Computed values

- TaAgGa [P4/nmm, no. 129], cell parameters taken from VAgGa: HSE density of states N(E) averaged over approximately EF ± 0.2 eV 0.396 states/eV per atom
- SrGa₂Sn₂ [I4/mmm, no. 139]: r²SCAN density of states at the Fermi energy 0.32 per eV per atom
- NiPtO₃ [R3̄, no. 148]: r2SCAN+U calculated direct band gap 2.35 eV, calculated band gap with SOC 2.25 eV
- MnO2 [I4/m]: r2SCAN+U volume per atom 11.3 A^3/atom; vs expt.: volume = 11.43 Å³/atom (diffraction)
- Ca₃Cd₂Cu₂As₄ [P3̄m1, no. 164], biaxial ε∥ = -2.25%, (112̄0) plane: r²SCAN (remark: without LO-TO splitting) maximum zone-center phonon frequency (no LO-TO splitting) 253 cm⁻¹
- Pb₂(BO₃)F [P6₃/m, no. 176], 300 K: r²SCAN κL,a 0.95 W m-1 K-1, lattice thermal conductivity along the b axis 0.95 W m-1 K-1, lattice thermal conductivity κl in the c direction 0.56 W m-1 K-1
- Cu₄CrTe₄ [I4̄2m, no. 121]: r²SCAN density of states at the Fermi energy 0.42 per eV per atom
- Au₂Cu₃NiIn₂ [Amm2, no. 38]: HSE (remark: doubtful: it includes the strain energy of another functional's geometry) E_form -0.08 eV atom⁻¹